First-principles data

crystal; symmetry; case; observed; functional; remark; volume [Å³ per atom]
HfTiRu intermetallic; Amm2; -; -; r2SCAN; -; 16.9
strontium rhodium chloride (SrRhCl6); R-3m; -; -; PBEsol; doubtful; 26.5
PNO2F6; Cmmm; at 1 GPa; -; rVV10; -; 11.3
calcium copper gallium silicide (CaCu2GaSi); Imm2; -; -; r2SCAN; -; 16.8
tungsten iridium boride (WIrB4); P-6m2; -; -; r2SCAN; -; 9.4
hafnium ruthenium silicide (HfRuSi); Ima2; -; -; r2SCAN; -; 15.5
Cr3Sn intermetallic; Pm-3n; -; -; LDA; -; 12.9
BaZrO3; I4/mcm; -; BaZrO3 (Pm-3m): volume = 14.73 Å³/atom (diffraction); PBEsol; -; 14.6
Ca4Te3S; P2/c; -; -; r2SCAN+rVV10; -; 29.6
Lu2AlNbO7; Cm; +1.6% biaxial strain in the (001) plane; -; vdW-DF-cx; -; 14.4
Na2Sn2Br3Cl3; R3; -; -; r2SCAN+rVV10; -; 30.6
gallium germanide (Ga5Ge2); Pnma; spin-unpolarized; -; r2SCAN; -; 24.3
HgCdSTe; R3m; -; -; MACE-MPA-0 (machine-learned potential); -; 31.8
RbSbO2; C2/c; -; -; r2SCAN; -; 21.1
Ni6AgAu intermetallic; P4/mmm; spin-unpolarized; -; HSE06; -; 12.2
Sn7Sb2Te2; R-3m; -; -; PBEsol; -; 30.2